[PBEsol] YPd in Cmcm, No. 63, +2.4% uniaxial strain along [010], other dimensions held (remark: without LO-TO splitting): maximum zone-center phonon frequency (no LO-TO splitting) = 158 cm⁻¹
[vdW-DF3-opt1] cubic InN (remark: without LO-TO splitting): maximum zone-center phonon frequency (no LO-TO splitting) = 449 cm⁻¹; vs experiment: InN (F-43m): highest zone-centre phonon 457 cm⁻¹ (film, Raman scattering)
[HSEsol] Pt5Zn in P4/mmm, No. 123 (remark: without LO-TO splitting): maximum zone-center phonon frequency (no LO-TO splitting) = 219 cm⁻¹
[PBEsol] La4AsSe7 in P-4m2, No. 115 (remark: without LO-TO splitting): maximum zone-center phonon frequency (no LO-TO splitting) = 183 cm⁻¹
[SevenNet-0 (machine-learned potential)] Tl3TeO3F3 in R3 (remark: doubtful: it relaxed to a cell whose proportions differ from the given one's by over 8%; without LO-TO splitting): maximum zone-center phonon frequency (no LO-TO splitting) = 686 cm⁻¹
[PBEsol] Ti3Ru2Sn3 in P-62m, No. 189 (remark: without LO-TO splitting): maximum zone-center phonon frequency (no LO-TO splitting) = 239 cm⁻¹
[PBEsol+SOC] LaAlF6 in Fm-3m (remark: without LO-TO splitting): maximum zone-center phonon frequency (no LO-TO splitting) = 622 cm⁻¹
[r2SCAN] Ba3TiMoO8 in R3m (remark: has imaginary modes; without LO-TO splitting): maximum zone-center phonon frequency (no LO-TO splitting) = 931 cm⁻¹
[r²SCAN+rVV10] Cu2CrS4 in P-42m, -1% biaxial strain in the (001) plane (remark: without LO-TO splitting): maximum zone-center phonon frequency (no LO-TO splitting) = 485 cm⁻¹
[r2SCAN] Sr2ScBiO6 in R-3, No. 148 (remark: without LO-TO splitting): maximum zone-center phonon frequency (no LO-TO splitting) = 714 cm⁻¹
[PET-OMat-S (machine-learned potential)] Pb4CdSnS6 in P2/m, No. 10 (remark: without LO-TO splitting): maximum zone-center phonon frequency (no LO-TO splitting) = 228 cm⁻¹
[PBEsol] Zn2Si2PAs3 in C2, No. 5, +3% biaxial strain in the (001) plane (remark: without LO-TO splitting): maximum zone-center phonon frequency (no LO-TO splitting) = 418 cm⁻¹
[r²SCAN+rVV10] Rb6SbO5Cl in F-43m, No. 216 (remark: has imaginary modes; without LO-TO splitting): maximum zone-center phonon frequency (no LO-TO splitting) = 732 cm⁻¹
[PBEsol] YScCu2 in P4/mmm (remark: without LO-TO splitting): maximum zone-center phonon frequency (no LO-TO splitting) = 219 cm⁻¹
[r2SCAN] MgZn3O4 in Pmn21 (remark: without LO-TO splitting): maximum zone-center phonon frequency (no LO-TO splitting) = 570 cm⁻¹
[r2SCAN] PbS in P2_1/m, No. 11, at 1.5 GPa (remark: without LO-TO splitting): maximum zone-center phonon frequency (no LO-TO splitting) = 267 cm⁻¹; vs experiment: PbS (Fm-3m) at ambient pressure: highest zone-centre phonon 65 cm⁻¹ (at 300 K)
[r2SCAN] Cd3ZnSeTe3 in Pmm2, No. 25 (remark: without LO-TO splitting): maximum zone-center phonon frequency (no LO-TO splitting) = 182 cm⁻¹
[r2SCAN] Ag2In in Cmcm, No. 63, +0.75% biaxial strain in the (001) plane (remark: doubtful: the k-mesh, or the interpolation on it, may be too coarse; without LO-TO splitting): maximum zone-center phonon frequency (no LO-TO splitting) = 160 cm⁻¹
[r2SCAN] AlSiCN in P3m1, No. 156, -2.4% biaxial strain in the (0001) plane (remark: without LO-TO splitting): maximum zone-center phonon frequency (no LO-TO splitting) = 856 cm⁻¹
[MACE-MPA-0 (machine-learned potential)] WPt7 in I4/mmm, No. 139 (remark: without LO-TO splitting): maximum zone-center phonon frequency (no LO-TO splitting) = 171 cm⁻¹
[r2SCAN] Cd4S2SeTe in P3m1, -3% uniaxial strain along [0001] (remark: without LO-TO splitting): maximum zone-center phonon frequency (no LO-TO splitting) = 291 cm⁻¹
[r²SCAN+rVV10] Ag2HgSiTeSe3 in Cm (remark: without LO-TO splitting): maximum zone-center phonon frequency (no LO-TO splitting) = 414 cm⁻¹
[SevenNet-l3i5 (machine-learned potential)] RhCuTe4 in P2/m, No. 10, +1.6% uniaxial strain along [100], other dimensions held (remark: without LO-TO splitting): maximum zone-center phonon frequency (no LO-TO splitting) = 187 cm⁻¹
[PET-OMat-S (machine-learned potential)] Pu2Pt2In in P4/mbm, No. 127 (remark: not the ground state; without LO-TO splitting): maximum zone-center phonon frequency (no LO-TO splitting) = 125 cm⁻¹
[PET-OMat-S (machine-learned potential)] HgMgS2 in R3m, No. 160 (remark: without LO-TO splitting): maximum zone-center phonon frequency (no LO-TO splitting) = 315 cm⁻¹
[PBEsol] Cs2CoS2F in P-3m1, No. 164, +2.25% uniaxial strain along [0001], other dimensions held (remark: without LO-TO splitting): maximum zone-center phonon frequency (no LO-TO splitting) = 329 cm⁻¹
[MACE-MPA-0 (machine-learned potential)] MnFeB2 in Amm2, No. 38, +3% biaxial strain in the (001) plane (remark: without LO-TO splitting): maximum zone-center phonon frequency (no LO-TO splitting) = 658 cm⁻¹
[r2SCAN] Cs2NaAu3(CN)6 in P6_3/mmc, No. 194 (remark: without LO-TO splitting): maximum zone-center phonon frequency (no LO-TO splitting) = 2225 cm⁻¹
[r2SCAN] CaHf(AsO4)2 in C2/m, No. 12 (remark: has imaginary modes; without LO-TO splitting): maximum zone-center phonon frequency (no LO-TO splitting) = 953 cm⁻¹
[r2SCAN] Ta2HfC2Si in I4mm, No. 107 (remark: without LO-TO splitting): maximum zone-center phonon frequency (no LO-TO splitting) = 628 cm⁻¹
[r2SCAN] ZrNi6Al in P4/mmm, No. 123 (remark: without LO-TO splitting): maximum zone-center phonon frequency (no LO-TO splitting) = 340 cm⁻¹
[HSE06] V2IrC in R3m, No. 160 (remark: without LO-TO splitting): maximum zone-center phonon frequency (no LO-TO splitting) = 756 cm⁻¹